First-principles data

mixed-valence perovskite AuCsBr3, on the r2SCAN+rVV10 structure / DD-RSH-CAM / calculated smallest direct gap: 0.89 eV; vs measured: optical gap = 1.6 eV (distorted perovskite, optical reflectivity)
sodium bismuth sulfide (NaBiS2) in R-3m / HSE06 hybrid DFT / calculated smallest direct gap: 2.22 eV; vs measured: NaBiS2 (alloy, Fm-3m): band gap = 1.4 eV (nanostructure, optical absorption)
indium nitride (InN) in P4_2/mnm / HSE06 hybrid DFT / calculated smallest direct gap: 0.78 eV; vs measured: InN (wurtzite, P63mc): band gap = 0.69 eV (298 K)
lorándite TlAsS2 / HSE06, corrected for spin-orbit coupling / calculated smallest direct gap: 2.42 eV; vs measured: band gap = 1.8 eV (lorandite)
AmBrCl in Pnma / HSE06 hybrid DFT / calculated smallest direct gap: 2.31 eV / calculated band gap including spin-orbit coupling: 1.73 eV
Li2SiF6 in P321 / HSE06 hybrid DFT / calculated smallest direct gap: 11.03 eV / calculated band gap including spin-orbit coupling: 11.03 eV
La2ZrS5 in Pnma / revPBE+D3 / calculated smallest direct gap: 1.11 eV
GeCOF6 in P1 / HSE06 hybrid DFT / calculated smallest direct gap: 6.91 eV
CeFrTe2 in R-3m / HSE06 hybrid DFT / calculated smallest direct gap: 2.32 eV
C26H20N2S6 in P-1 / HSE06 hybrid DFT / calculated smallest direct gap: 1.07 eV / calculated band gap including spin-orbit coupling: 1.07 eV
PbSiP2 in I-42d / HSE06+D3 / calculated smallest direct gap: 0.80 eV / mass density: 5.83 g/cm³ / ΔE vs. competing phases: 162 meV per atom
rhenium ditelluride (ReTe2) in P-1 / HSE06 hybrid DFT / calculated smallest direct gap: 1.27 eV